We ran r2SCAN + spin-orbit coupling on hole transport in monoclinic RuAsTe in P2₁/c, No. 14 (remark: The undoped crystal's own electrons and holes change the coefficient by 10 μV/K or more up to 10¹⁹ per cm³ at 900 K, and the second set's often at heavier doping and lower temperature too. Those values hang on the gap, and on giving electrons and holes the same relaxation time. r2SCAN usually makes a gap too narrow. HSE06 gives these bands a gap of 1.60 eV) and found that its (PF/τ)_max (300 K) is 25 ×10¹⁰ W/(m K² s), its (PF/τ)_max (600 K) is 45 ×10¹⁰ W/(m K² s) and its (PF/τ)_max (900 K) is 49 ×10¹⁰ W/(m K² s).
We ran r2SCAN shifted to the HSE06 gap on orthorhombic Cs₂AgF₄ in Cmce, No. 64 and found that its refractive index along the a axis at 589 nm is 1.67, its refractive index along the b axis at 589 nm is 1.97 and its c-axis refractive index at 589 nm is 1.97.
We ran r2SCAN on tetragonal PdCuAg₂ in P4/mmm, No. 123 and found that its mean imaginary part of the interband dielectric function from 800 to 2500 nm is 11.
When monoclinic Ac(NO₃)(OH)₂ in P2₁, No. 4 is calculated with r2SCAN+rVV10, the in-plane effective electron mass m*_e,∥ is 5.7 mₑ, the electron effective mass m_n* (density of states) is 16 mₑ, the effective density of states for electrons at T = 300 K is 1.6e+21 cm⁻³, the energy separation to the next conduction band is 0.00 eV, the hole mass is 3.5 mₑ and the in-plane effective mass of holes is 2.3 mₑ.
When rhombohedral CeZnAsN in R3̄m, No. 166 is calculated with r2SCAN, the effective mass of electrons is 3.80 mₑ.
We ran r2SCAN on tetragonal Zn₂N in P4₂/mnm, No. 136 and found that its density of states N(E) averaged over approximately E_F ± 0.2 eV is 0.420 states/eV per atom.
We ran r2SCAN on cubic perovskite monostrontium ruthenate and found that its ε_2^inter(0.5 eV) is 2.9, its ε_2^inter(0.75 eV) is 0.89, its ε_2^inter(1 eV) is 0.46, its ε_2^inter(1.25 eV) is 0.34, its ε_2^inter(1.5 eV) is 0.33 and its ε_2^inter(2 eV) is 0.57.
When trigonal MnSnTeO₆ in P321, No. 150 is calculated with HSE06, the maximum absolute site-projected moment within Mn spheres is 4.25 μ_B. In the lab, it shows an ordered moment of 5.1 μB (chiral trigonal, MnSb2O6 type, for Mn, 3 K, neutron powder diffraction).